| Compound | Space group | System | lab value | Theory | Remark | Result |
|---|---|---|---|---|---|---|
| Br3 Cs2 F1 H2 | Fmm2 | - | - | evGW0@r2SCAN | - | calculated smallest direct gap 7.120 eV |
| Ba1 Cr2 K2 O8 | R-3m | holes in the valence band | - | HSE06 + spin-orbit coupling | - | Seebeck coefficient at 300 K and a carrier concentration of 1e+18 cm⁻³ 664 μV K⁻¹; Seebeck coefficient at 300 K and a carrier concentration of 1e+19 cm⁻³ 466 μV K⁻¹; Seebeck coefficient at 300 K and a carrier concentration of 1e+20 cm⁻³ 269 μV K⁻¹; Seebeck coefficient at 300 K and a carrier concentration of 1e+21 cm⁻³ 101 μV K⁻¹ |
| Ag2 Cu1 Mn1 O4 | P2/m | at 600 K | - | r2SCAN+U | - | phonon thermal conductivity in the a direction inside one 100 nm grain 2.5 W/m-K; grain-interior phonon thermal conductivity parallel to b at 100 nm grain size 7.7 W/m-K; κL ∥ c (within one 100 nm grain) 4.6 W/m-K |
| Ag1 Cu4 Ho1 | F-43m | - | - | r²SCAN | - | mean Bader charge on holmium atoms 1.57 e; mean Bader charge on copper atoms -0.29 e; mean Bader charge on silver atoms -0.40 e |
| Au1 Fr1 Se3 U1 | Cmcm | - | - | r2SCAN+rVV10 | - | mass density 8.16 g/cc; formation enthalpy with spin-orbit coupling -1.238 eV/atom |
| Zn4B6O13 | I-43m | - | bulk modulus = 196 GPa (from ultrasonic elastic constants) | r²SCAN | - | pressure coefficient of the highest-frequency mode 4.8 cm-1/GPa; Grüneisen parameter γi of the highest-wavenumber mode 0.89; lowest mode Grüneisen parameter γi, excluding modes below 50 cm-1 -0.7; B 201 GPa |
| KSr2GaO4 | Cmcm | - | - | HSE06 | - | calculated energy gap 3.86 eV |
| Bi1 Ir1 S1 | P213 | - | - | r²SCAN | - | Debye average elastic wave velocity (vm) 2.87 km/s; maximum sound velocity over all directions 4.73 km/s; lowest elastic wave velocity along any direction 2.41 km/s; Zac (polycrystalline) 54.7 MRayl; minimum lattice thermal conductivity at 300 K (Cahill model) 0.69 W/m-K |
| H5 Ir1 Na2 | Pnma | - | - | r2SCAN shifted to the HSE06 gap | - | photon energy at which the direct absorption coefficient reaches 1 μm⁻¹ 4.22 eV; calculated onset energy in excess of the band gap Eg 0.13 eV; photon energy at which the direct absorption coefficient reaches 10 μm⁻¹ 4.40 eV; optical absorption coefficient for vertical transitions at a wavelength of 589 nm 0.00 per μm; ideal solar conversion efficiency of a 0.5 micron thick PV cell without phonon-assisted absorption 0.0 % |
| Mg6 S1 Se5 | C2/m | - | - | r²SCAN | - | effective mass of electrons 0.32 m0 |
| Cr1 Se4 Te1 | P2/m | - | - | r2SCAN+rVV10 | without LO-TO splitting | top zone-centre optical mode 277 1/cm |
| silicon oxide phosphate (Si5O(PO4)6) | R-3 | neutral V_O defect, site 18f at 0.06 0.21 0.96, O-rich | - | r²SCAN | - | defect formation energy 4.89 eV |
| F8 Hg2 K1 Y1 | Pmmm | - | - | r²SCAN | - | electric field gradient Vzz at K 1.93 ×10²¹ V/m²; ηQ(K) 0.57; magnitude of CQ(K) 2.81 MHz; highest nuclear quadrupole resonance frequency of potassium 1.48 MHz; electric field gradient Vzz at Y 5.52 ×10²¹ V/m²; ηQ(Y) 0.21 |
| Au1 Cu2 Y3 | P4/mmm | - | - | r²SCAN | - | interband imaginary permittivity ε″ at 0.5 eV 58; interband imaginary permittivity ε″ at 0.75 eV 47; interband imaginary permittivity ε″ at 1 eV 33; interband imaginary permittivity ε″ at 1.25 eV 14; interband imaginary permittivity ε″ at 1.5 eV 7.0; interband imaginary permittivity ε″ at 2 eV 5.5 |
| C10H12N2OS2 | P-1 | - | - | r2SCAN+rVV10 shifted to the HSE06 gap | - | long-wavelength limit of the optical refractive index n∞ 1.96; ε∞ 3.83; refractive index at 589 nm 2.11; optical birefringence (λ → ∞) 0.759; 589 nm birefringence 1.036; photon energy at which the direct absorption coefficient reaches 1 μm⁻¹ 3.26 eV |
| Cl3 Co3 Cu1 O10 Si4 | Cm | - | - | r2SCAN+U+rVV10 | - | mass density 3.66 g/cc; decomposition energy ΔEd (compound minus competing phases) 86 meV per atom |
| Cd1 Nd1 | Pm-3m | - | - | r²SCAN | - | real part of the relative permittivity at 633 nm -1.9; imaginary part of the dielectric function at 633 nm 18 |
| Ca5Ga6O14 | Cmc21 | at 300 K | - | r²SCAN | - | phonon frequency at which cumulative κ_lat reaches 50% of the total 48 1/cm; phonon frequency at which cumulative κ_lat reaches 90% of the total 166 1/cm |
| potassium cobalt formate (KCo(HCO2)3) | P6322 | - | - | r2SCAN+U shifted to the HSE06 gap | - | refractive index at 589 nm (E ⊥ c) 1.52; refractive index nc at 589 nm 1.62 |
| B1 Co1 O3 | P6322 | - | - | r²SCAN | - | net magnetization 0.00 μB per atom |
| SrGa2(P2O7)2 | P-1 | - | - | r²SCAN | - | axial strain εa (%) at a volume strain of 1% 0.32; percentage b-axis strain at 1% volumetric strain 0.10; per cent change in c-axis length for a unit-cell volume change of 1 per cent 0.47 |
| F8 Te1 Ti1 | P21/c | - | - | r2SCAN+rVV10 | - | formation energy per atom -2.96 eV/atom |
| ZnO/Mg0.1875Cd0.25Zn0.5625O on ZnO(10−10) | - | - | - | HSE06 + spin-orbit coupling | this method failed a lab check: barrier for holes | valence band offset Ev(ZnO) − Ev(Mg0.1875Cd0.25Zn0.5625O) 0.142 eV |
| (1 0 1) Cr2 Dy1 Si2 surface | I4/mmm | outermost layer Dy, subsurface Cr | - | r²SCAN | - | work function φ 2.66 eV |